Simulation summary

With r2SCAN meta-GGA, we obtain for the (11-20) surface plane of Nb7Ru6B8 (niobium ruthenium boride) (space group P6/m) (terminated by Nb over NbB) a surface energy per unit area of 3.16 J/m^2. With r2SCAN meta-GGA, we obtain for YbMoO4Cl (space group P-1) a band gap pressure coefficient of 36.2 meV/GPa, a theoretical hydrostatic deformation potential of the gap (dE_g/dlnV) of -2.28 eV, a theoretical direct band gap deformation potential ∂E_g,dir/∂ln V of -2.14 eV, a logarithmic volume derivative of the magnetic moment of 0.03 and a hydrostatic bulk modulus of 63.0 GPa. Calculations on BiScS3 (space group R3c) with HSE06 with spin-orbit coupling yield a CBM spin splitting (HSE06) of 426 meV, a bandgap calculated using HSE06 with SOC of 1.61 eV, a HSE06 spin splitting at the valence band maximum of 41 meV, a HSE06 k-linear spin-splitting coefficient at the CBM of 1.46 eV Å, a HSE06 lowest direct band gap minus fundamental band gap, both including spin–orbit coupling of 0.02 eV and a HSE06 VBM valley splitting of 41 meV. With r²SCAN with spin–orbit coupling, we obtain for electrons in the conduction band of Ag3Cu3P2S8 (space group P1) a S (300 K, doping 1e+18 cm⁻³) of -317 μV K⁻¹, a S (300 K, doping 1e+19 cm⁻³) of -140 μV K⁻¹, a S (300 K, doping 1e+20 cm⁻³) of -44 μV K⁻¹ and a S (300 K, doping 1e+21 cm⁻³) of -47 μV K⁻¹. With HSE06+D3, we obtain for SiSe2 (silicon diselenide) (space group Ibam) a bulk modulus of 11 GPa. With r²SCAN+rVV10, we obtain for La2TiWS6 (space group P1) a magnetic moment per atom of 0.00 μB/atom. Calculations on CeMg2H7 (space group P41212) (at 300 K) with r2SCAN meta-GGA yield a lattice contribution to the thermal conductivity along a within one grain of size 100 nm of 4.1 W/(m·K), a b-axis κ_ph within one 100 nm crystallite of 4.1 W/(m·K) and a c-axis κ_ph within one 100 nm crystallite of 3.4 W/(m·K). With r²SCAN+rVV10 with HSE06 band edges, we obtain for the SrMg2Bi2(0001) (P-3m1)/CuBS2(103) (I-42d) heterointerface, fit 4 a valence band offset ΔE_v (positive if lower in CuBS2) of 1.66 eV and a conduction band offset ΔE_c (positive if lower in CuBS2) of -0.514 eV. Calculations on Bi and Ti on each other's sites in Bi2Ti4O11 (space group C2/c) (charge: 0) with r2SCAN meta-GGA (remark: ends as another defect, in which an exchanged atom lies far from the site that it was given) yield a formation energy of a close antisite pair of 2.77 eV. When SrGeO3 (Pm-3m) is measured, the band gap is 2.8 eV (cubic perovskite). With HSE06 hybrid DFT, we obtain for SrGeO3 (space group Pm-3m) a theoretical energy gap of 1.97 eV. With r²SCAN+rVV10, we obtain for non-crystalline ZnSnGaOx (Zn:Sn:Ga = 64:29:7) (remark: a learned potential made the glass) a mean Born effective charge of gallium of 2.93 e, a mean Born effective charge of oxygen of -2.05 e, a mean Born effective charge of tin of 3.91 e and a mean Born effective charge of zinc of 2.16 e. With r2SCAN meta-GGA, we obtain for CaLaAl3O7 (calcium lanthanum aluminum oxide) (space group P2_1) a powder SHG coefficient of 0.33 pm/V, a max. d_SHG (all polarizations parallel) of 0.43 pm/V and a Miller's ratio of 0.034 pm/V. With r2SCAN meta-GGA, we obtain for Au4Pd3 intermetallic (space group I4/mmm) a mean atomic volume of 16.4 Å^3/atom. Calculations on Cd4SnAs2Se3 (space group I-4m2) (temperature: 300) with r2SCAN meta-GGA yield a r2SCAN BTE lattice thermal conductivity along c at 300 K of 4.27 W/(m·K). Calculations on Ag2SbTe2 (space group P-1) with r²SCAN+rVV10 yield a C11 of 69.6 GPa, a C12 of 22.0 GPa, a C13 of 28.7 GPa, a C22 of 41.0 GPa, a C23 of 24.7 GPa and a C33 of 63.5 GPa. With r²SCAN+rVV10, we obtain for Sr3AlO (strontium aluminum oxide) (space group Pm-3m) a bulk modulus of 45 GPa. Calculations on LaTiPt2Zn intermetallic (space group I-4m2) with r²SCAN with spin–orbit coupling yield an orbital magnetic moment of titanium with spins along the a axis of 0.001 Bohr magnetons. With r2SCAN meta-GGA, we obtain for NbV2Sb (niobium vanadium antimonide) (space group Ama2) a hydrostatic bulk modulus of 166 GPa. Calculations on CsRb2V3F12 (cesium rubidium vanadium fluoride) (space group P-1) with r²SCAN+U shifted to the HSE06 gap yield a refractive index extrapolated to infinite wavelength of 1.49, an electronic contribution to the dielectric constant of 2.22, a refractive index n (λ = 589 nm) of 1.51, a long-wavelength birefringence of 0.046, a Δn at 589 nm of 0.043 and a V-number of 36. With r2SCAN meta-GGA, we obtain for CaY2Al6 (space group P6/mmm) an average interband contribution to Im(ε) in the 800–2500 nm range of 23. With r²SCAN+U, we obtain for LaCr3Ti4O12 (lanthanum chromium titanium oxide) (space group Im-3) a volume-normalized absorption cross section of a small nanosphere in water (400–700 nm) of 5.7 μm²/μm³ and a volume-normalized absorption cross section of a small nanosphere in water (700–1350 nm) of 2.4 μm²/μm³. With r2SCAN meta-GGA, we obtain for LaNi2Si (space group R-3m) a ħω_p of 5.0 eV, a Fermi-surface rms of the electron group velocity of 0.56 ×10⁶ m/s, a DOS at E_F summed over both spin channels of 0.53 per eV per atom, an electron–phonon mass-enhancement parameter λ of 0.36, a transport e-ph coupling strength (λ_tr) of 0.35 and a phonon energy at which the cumulative transport electron-phonon coupling reaches half its total of 16 meV. Calculations on RbAgF6 (rubidium silver fluoride) (space group R-3) with r²SCAN+rVV10 yield a hole conductivity effective mass (directional harmonic mean) of 5.057 m_e. Calculations on Ti2O3 (space group C2/c) with r²SCAN+U (remark: the magnetic order is undecided) yield a highest magnetic moment on any atom of 0.64 Bohr magnetons and a magnetic polarization J of 0.00 T.